Calculated properties

formula; space group; theory; remark; result; experiment
LaAuAl3; I4mm; DFT (r2SCAN); metallic, and in good metals electrons carry most of the heat; "κ_e (Wiedemann–Franz, 300 K) 50 W m⁻¹ K⁻¹; ratio of bulk modulus to shear modulus 1.71; longitudinal wave velocity 4.96 km/s; sound velocity v_T (shear mode) 2.84 km/s; Debye-averaged speed of sound 3.16 km/s; Debye temperature T_D 342 K; amorphous limit of the lattice thermal conductivity 0.78 W m⁻¹ K⁻¹"; -
fcc copper; -; DFT (r2SCAN); metallic, and in good metals electrons carry most of the heat; "κ_e (Wiedemann–Franz, 300 K) 430 W m⁻¹ K⁻¹; ratio of bulk modulus to shear modulus 2.84; longitudinal wave velocity 5.10 km/s; sound velocity v_T (shear mode) 2.50 km/s; Debye-averaged speed of sound 2.80 km/s; Debye temperature T_D 371 K; amorphous limit of the lattice thermal conductivity 1.1 W m⁻¹ K⁻¹"; longitudinal speed of sound 4800 m/s (298 K, approximate typical value), transverse speed of sound 2260 m/s (mean value), mean speed of sound 2.612 km/s (Debye average of CRC Handbook measured speeds), Debye temperature 315 K (fcc)
TiNb2B2; P4/mbm; DFT (r2SCAN); metallic, and in good metals electrons carry most of the heat; "κ_e (Wiedemann–Franz, 300 K) 33 W m⁻¹ K⁻¹; ratio of bulk modulus to shear modulus 1.43; longitudinal wave velocity 7.98 km/s; sound velocity v_T (shear mode) 4.80 km/s; Debye-averaged speed of sound 5.31 km/s; Debye temperature T_D 685 K; amorphous limit of the lattice thermal conductivity 1.8 W m⁻¹ K⁻¹"; -
SrMgAgSn2; I-4m2; DFT (r2SCAN); metallic, and in good metals electrons carry most of the heat; "Wiedemann–Franz estimate of the electron thermal conductivity in PBEsol at 300 K 52 W m⁻¹ K⁻¹; ratio of bulk modulus to shear modulus 1.85; longitudinal wave velocity 3.84 km/s; sound velocity v_T (shear mode) 2.15 km/s; Debye-averaged speed of sound 2.39 km/s; Debye temperature T_D 239 K; amorphous limit of the lattice thermal conductivity 0.51 W m⁻¹ K⁻¹"; -